Computed values

Compound	Space group	Case	experiment	Functional	Remark	Result
La4Te7	P-42m	-	-	HSE06	-	calculated E_gap 0.00 eV
Cu₂CdGeTe₃Se	Cm	-	-	r2SCAN+rVV10	-	EFG Vzz (Ge) 1.57 ×10²¹ V/m²; ηQ(Ge) 0.18; abs(CQ) for Ge 7.46 MHz; highest-frequency Ge NQR line 1.24 MHz; EFG Vzz (Se) 25.7 ×10²¹ V/m²; ηQ(Se) 0.19
Mg₂CdS₃	Fdd2	-	-	r2SCAN	-	electron occupation of the 4d subshell per cadmium atom 10; band center ε_4d − E_VBM of occupied Cd states -7.04 eV; electron occupation of the 3p subshell per sulfur atom 5.4; band center ε_3p − E_VBM of occupied S states -1.51 eV
Sr₂Ir₃	Cmce	-	-	r2SCAN	-	imaginary part of the dielectric constant due to interband transitions at 3 eV 13; imaginary part of the dielectric constant due to interband transitions at 5 eV 6.0
BaAgZn	P6₃/mmc	-	-	r2SCAN	-	ε′(633 nm) -12; absorptive part ε2 of the complex permittivity for 633 nm light 10
Li₅ReN₄	Pmmn	-	-	MS-PBEl	-	calculated direct band gap 3.135 eV
TbBr (terbium monobromide)	R-3m	-	-	r2SCAN+rVV10	4f levels left out	exfoliation energy per unit area 14.8 meV Å⁻²; E_exfol/atom 46 meV atom⁻¹; N(EF) of the monolayer 0.51 per eV per atom; work function W of the 2D sheet 4.08 eV; layer net moment without 4f moments 0.84 μB per formula unit
Pd15AuIn4	P4/mmm	-	-	r2SCAN	-	mean Bader basin volume V_Bader of Pd 16.1 Å3; mean Bader basin volume V_Bader of Au 17.4 Å3; mean Bader basin volume V_Bader of In 14.5 Å3
amorphous Al₂SiO₅	-	electrons trapped by the film itself, arithmetic mean over sites	-	HSE06	this method failed its lab check; a learned potential made the glass; HSE06 spreads holes too much in silica	(-1/-2) level relative to the valence band maximum 4.89 eV; (-1/-2) level's depth below the conduction band minimum 0.85 eV; (0/-2) level relative to the valence band maximum 5.30 eV; (0/-2) level's depth below the conduction band minimum 0.44 eV
Bi2SbTe2S	P-3m1	neutral Sb vacancy	-	r2SCAN+rVV10	-	vacancy-induced change in total magnetic moment 1.86 Bohr magnetons
BaRhIrO6	P312	(10-11) surface, ending in 2 O over Rh	-	r2SCAN	-	WF 5.20 eV
Ca₂Pt₃Cu	R-3m	-	-	HSE06	-	DOS near EF (about ±0.2 eV) 0.421 states/eV per atom; isotropic shear modulus μ (Hill approximation) 51.69 GPa; Young's modulus E in the Hill approximation 135.6 GPa; c11 211.0 GPa; c12 92.09 GPa; c13 69.85 GPa
Sc₄InSnN	Cmcm	-	-	r2SCAN	-	Fermi-level density of states g(EF) in the presence of SOC 0.10 per eV per atom
CrCoAl2	P4/mmm	double counting: fixed, bands: pbesol, kelvin: 600	-	PBEsol+DMFT at 600 K with a fixed double counting	-	proportion of states on the magnetic ions at the poorer edge of the DMFT band gap, defined as 0 if the gap is absent or set by a broad band 0.00 %
Mn₃Pt₁₂Au	P4/mmm	-	-	r2SCAN	-	Mn–Pt nearest-neighbor distance 2.74 angstrom; shortest Pt–Pt bond length 2.76 angstrom; Pt–Au nearest-neighbor distance 2.77 angstrom
Sc₂ZrN₃	Immm	uniaxial [010] strain of -1%	-	HSE12s	-	lowest zone-center optical phonon frequency (negative if imaginary) 222.7 cm⁻¹
Y5Sn4	P63/mcm	-	-	r2SCAN	-	D(EF) 0.55 per eV per atom
La2Cu4AsP3	P-4m2	-	-	r2SCAN	-	CIE L* 75; redness (a*) 0.00; CIE 1976 b* coordinate -3; chroma C* 3
ScRuCuZn	Pmmm	-	-	r2SCAN	-	orbital-resolved DOS at EF for Sc 3d (eV⁻¹ per Sc atom) 0.20; orbital-resolved DOS at EF for Ru 4d (eV⁻¹ per Ru atom) 0.21; orbital-resolved DOS at EF for Cu 3d (eV⁻¹ per Cu atom) 0.026; orbital-resolved DOS at EF for Zn 3d (eV⁻¹ per Zn atom) 0.006
amorphous Si₂₂.₁Al₆.₉Zr₅.₅O₆₅.₅	-	-	-	r2SCAN+rVV10	a learned potential made the glass	mass density 2.677 g cm⁻³; modulus of elasticity 64.666 GPa; average cation CN 4.227; average distance between bonded atoms 1.737 angstrom; ΔEf -3.072 eV atom⁻¹
TaVNi₆	Cmmm	+3% strain along the [100] axis, no transverse cell relaxation	-	LDA	-	calculated E_gap 0.00 eV
LaAu2Sn	Fm-3m	-	-	r2SCAN	-	λ at the reflectance dip 440 nm; reflectance at the local minimum of the reflection spectrum 37 %
La₃Rh₃Te₄	I-43d	-	-	r2SCAN	-	mean Bader basin volume V_Bader of La 21.6 Å3; mean Bader basin volume V_Bader of Rh 20.8 Å3; mean Bader basin volume V_Bader of Te 30.1 Å3
amorphous GeSiSbTeSe (atomic ratio Ge:Si:Sb:Te:Se = 24:14:17:22.5:22.5)	-	-	-	a learned potential	-	mass density 4.730 g cm⁻³; number density n 32.173 atoms/nm³; average coordination number Z 3.043
HfPdCu	I4mm	(110) in-plane biaxial strain of -1%	-	HISS	-	average volume per atom 15.8 Å³/atom
ZnCo2O4	Fd-3m	at 600 K	-	r2SCAN+U	-	cutoff frequency for 50% of the phonon heat transport 97 cm⁻¹; cutoff frequency for 90% of the phonon heat transport 283 cm⁻¹
Ti₂AuGa	P4/mmm	-	-	r2SCAN	-	Au–Ga nearest-neighbor distance 2.84 angstrom; shortest Ti–Ti bond length 2.84 angstrom
SrRhPb	C2/m	-	-	r2SCAN	-	volume-normalized absorption cross section of a small nanosphere in water (400–700 nm) 23 μm²/μm³; volume-normalized absorption cross section of a small nanosphere in water (700–1350 nm) 5.4 μm²/μm³
Cs₃U₂SCl₁₀	I4/mmm	-	-	r2SCAN+U	-	electron effective mass in the ab plane 29 m0; c-axis electron effective mass 4.2 m0
β-selenium dioxide	-	(001) in-plane biaxial strain of -0.8%	unstrained SeO2 (P42/mbc): volume 14.75 Å³/atom (286 K, diffraction)	r2SCAN+D3(BJ)	-	average volume per atom 14.1 Å³/atom
Fe5Co2	I4/mmm	-	-	r2SCAN	-	magnetic moment 2.46 Bohr magnetons per atom
BiUS4	P2/m	-	-	r2SCAN+rVV10	-	ionisation energy of the monolayer 6.54 eV; 1L electron affinity 5.40 eV; layer height h from lowest to highest nucleus 2.88 angstrom; lattice strain on going from bulk to free-standing monolayer 0.0 %; repeat distance per layer in the bulk 5.80 angstrom; shortest interlayer contact distance d_min 3.61 angstrom